Within DFT-PBEsol, Sn2ZnCa3 (space group P4/mmm, no. 123) is found to have a V/N of 25.9 Å³/atom. Within r2SCAN+U, NiZnP2O7 (space group P-1, no. 2) is found to have an avg. Bader vol. (Zn) of 9.1 Å^3, an avg. Bader vol. (Ni) of 10.1 Å^3, an avg. Bader vol. (P) of 2.7 Å^3 and an avg. Bader vol. (O) of 13.6 Å^3. Within r2SCAN+U, RbNiVO4 (space group R-3) is found to have a Rb 4p PDOS per atom integrated over occupied states of 6.0, a VBM-referenced center of mass of the occupied Rb 4p partial DOS of -9.29 eV, a Ni 3d PDOS per atom integrated over occupied states of 8.2, a VBM-referenced center of mass of the occupied Ni 3d partial DOS of -2.41 eV, a V 3d PDOS per atom integrated over occupied states of 2.9 and a VBM-referenced center of mass of the occupied V 3d partial DOS of -3.26 eV. Within r2SCAN+U+rVV10, cesium tetrachlorocuprate(II) (space group Pnma, no. 62) is found to have a V/N of 31.6 Å³/atom. As measured, Cs2CuCl4 (Pnma) has a volume of 32.88 Å³/atom (diffraction). Within DFT-r2SCAN, Zr4N5 (space group C2/m, no. 12) is found to have a L* (CIELAB colour) of 50, a CIE a* of 7, a b* value of -16 and a C*ab of 17. Within r2SCAN+rVV10, Rb3In2Sb2 (space group Immm) is found to have a difference in %R between polarizations (λ = 555 nm) of 29 points. Within AM05, strontium zinc oxide (space group P4/mmm, no. 123) is found to have a density of states N(E) averaged over approximately EF ± 0.2 eV of 0.081 states/eV per atom. Mn migration by the interstitial mechanism in WSe2 (bulk 2H, charge +2, unpaired electrons: 5) was studied in DFT-HSE06 (remark: this method missed its lab check), where its ΔEm for migration in the (0 0 1) plane equals 0.78 eV. Within DFT-HSE06, a vacancy on the Ge sublattice in LiGeSe2 (space group P-1, no. 2) (atomic position 2i: 0.07, 0.62, 0.95) (remark: further charges may be stable) is found to have a double donor level (2+/1+) above Ev of 0.44 eV, a double donor level (2+/1+) below Ec of 1.62 eV, a donor level (1+/0) above Ev of 0.57 eV, a donor level (1+/0) below Ec of 1.49 eV, a transition level (0/2−) above Ev of 1.34 eV and a transition level (0/2−) below Ec of 0.72 eV. Ca4PNSe (space group Cmcm, no. 63) was studied in HSE06+SOC, where its intrinsic electrical conductivity divided by the relaxation time at 900 K equals 0.00013 ×10¹⁸ per Ω m s. A neutral H interstitial in MnV2ZrO6 (space group R3) (40-atom cell) was studied in DFT-HSE06 (remark: doubtful), where its calculated largest energy gap near the Fermi level equals 1.040 eV. The Ge self-interstitial in Sr3GeO5 (space group P4/ncc, no. 130) was studied in DFT-HSE06, where its transition level (4+/2+) above Ev equals 1.49 eV, its transition level (4+/2+) below Ec equals 3.13 eV, its transition level (2+/0) above Ev equals 2.81 eV, its transition level (2+/0) below Ec equals 1.81 eV, its acceptor level (0/1−) above Ev equals 3.98 eV and its acceptor level (0/1−) below Ec equals 0.64 eV. Within r2SCAN+rVV10, LaPd3 (110) on top of Bi12SiO20 (110) is found to have a minimum atom–atom distance between film and substrate of 2.15 angstrom and an interfacial dipole of -1.13 eV. Within DFT-r2SCAN, AgBi2ScS5 (space group Cmc21) is found to have a shear modulus μ of 13.0 GPa, a tensile modulus of 34.9 GPa, a transverse contraction ratio of 0.34, a ρ of 5.66 g/cm3, a bulk modulus of 35.7 GPa and a universal elastic anisotropy index of 3.6. C15H16N2O5S (space group P-1, no. 2) was studied in r2SCAN+rVV10, where its avg. Bader vol. (C) equals 8.9 Å^3, its avg. Bader vol. (H) equals 6.2 Å^3, its avg. Bader vol. (O) equals 15.6 Å^3, its avg. Bader vol. (N) equals 13.0 Å^3 and its avg. Bader vol. (S) equals 25.4 Å^3. Within DFT-r2SCAN, TaMoN/O-terminated diamond (110) is found to have an interface energy per unit area of -4.37 J/m^2. Within DFT-HSE06, a pair made of a vacancy on the Ge sublattice and substitutional Sn on the Ge site in zinc-blende Si0.5Ge0.5 (ordered alloy) (remark: Sn_Ge–v_Ge(0) can rearrange into a lower defect) is found to have a M_tot (q = 0) of 0 μ_B. Fe2Ge (space group P-62m, no. 189) was studied in DFT-r2SCAN, where its L* (CIELAB colour) equals 82, its CIE a* equals 0.00, its b* value equals 7 and its C*ab equals 7. the a-Y0.7Ba0.3O1.35/GaN interface was studied in r2SCAN with hybrid band edges (remark: a learned potential made the glass), where its ΔEv (barrier for holes) equals 0.602 eV. rhombohedral InSe (0001) on top of hexagonal MoTe2 (0001), coincidence cell 2 was studied in r2SCAN+rVV10, where its work of separation W_sep equals 0.246 J/m^2, its minimum atom–atom distance between film and substrate equals 3.68 angstrom and its interfacial dipole equals 0.0773 eV. Within a fit to the RPA's screening (on r2SCAN's bands), TaScYb2O6 (space group P-1, no. 2) is found to have a screening parameter of 1.33 Å⁻¹. glassy Te44As30Ge17S9 was studied in r2SCAN with HSE06's shift (remark: a learned potential made the glass), where its real part of the refractive index at 1550 nm equals 3.850. Ni2ScAs2 (space group P4/nmm, no. 129) was studied in DFT-r2SCAN, where its plasma frequency equals 2.93 eV, its RMS Fermi velocity equals 2.99 ×10⁵ m/s, its bulk resistivity × electron mean free path equals 19.1 ×10⁻¹⁶ Ω m², its ωp,min equals 2.17 eV, its plasma frequency along the direction where it is highest equals 3.24 eV and its ρ0λ along the best axis equals 15.2 ×10⁻¹⁶ Ω m². Within r2SCAN+U shifted to the HSE06 gap, Al11MnLaO19 (space group P6_3mc, no. 186) is found to have a lowest photon energy with direct absorption coefficient α_dir ≥ 1 μm⁻¹ of 6.90 eV, a calculated onset–gap separation (E_onset − E_gap) of 1.78 eV, a lowest photon energy with direct absorption coefficient α_dir ≥ 10 μm⁻¹ of 7.16 eV, an α_dir(589 nm) of 0.00 per μm and an ideal PCE at 0.5 μm absorber thickness (direct transitions only) of 0.0 %. ordered CdTe0.5Se0.5 (space group P-4m2, no. 115) was studied in r2SCAN+rVV10, where its shear modulus μ equals 13.8 GPa, its tensile modulus equals 37.7 GPa, its transverse contraction ratio equals 0.37, its ρ equals 5.71 g/cm3, its bulk modulus equals 47.9 GPa and its universal elastic anisotropy index equals 1.1. Np2InTl3Se6 (space group C2/m, no. 12) was studied in r2SCAN+rVV10, where its V/N equals 29.2 Å³/atom. amorphous Sn5Se95 was studied in r2SCAN+rVV10 (remark: a learned potential made the glass), where its mean Born effective charge of selenium equals -0.15 e and its mean Born effective charge of tin equals 2.91 e. NiRh4Pt3 (space group I4/mmm) was studied in r2SCAN+SOC, where its spin part of the magnetisation equals 0.42 T. Within r2SCAN+U+SOC, electrons in TiNb3O6 (space group R-3) (remark: The undoped crystal's own electrons and holes change the coefficient by 10 μV/K or more up to 10¹⁸ per cm³ at 600 K and up to 10²⁰ at 900 K, and the second set's often at heavier doping and lower temperature too. Those values, of which some even have their sign reversed, hang on the gap, and on giving electrons and holes the same relaxation time. HSE06 gives these bands a gap of 1.36 eV) is found to have a (PF/τ)_max (300 K) of 12 ×10¹⁰ W/(m K² s), a (PF/τ)_max (600 K) of 14 ×10¹⁰ W/(m K² s) and a (PF/τ)_max (900 K) of 13 ×10¹⁰ W/(m K² s). Substitutional W on the Al site in glassy Al0.2857Mg0.1429O0.5714 (mean of the individual site values) was studied in DFT-HSE06 (remark: this method failed its lab check; a learned potential made the glass), where its effective correlation energy U for charge state +2 equals 1.02 eV, its effective correlation energy U for charge state +1 equals 0.95 eV and its effective correlation energy U for charge state 0 equals 0.91 eV. ZnSrBaP2 (space group Cmc2_1, no. 36) was studied in r2SCAN+rVV10 and r2SCAN, where its αe equals 0.807, its electron-polaron binding energy Eb equals 25 meV, its effective mass of the electron polaron equals 0.41 m0, its valence-band Fröhlich constant equals 0.854, its hole polaron stabilization energy equals 26 meV and its m_pol (holes) equals 0.48 m0. Within DFT-r2SCAN, Ti3CrGaSe8 (space group R3m, no. 160) is found to have an energy above the ground-state hull of 1 meV per atom, a cohesion energy of 4.26 eV per atom and a ρ of 5.19 g/cm3.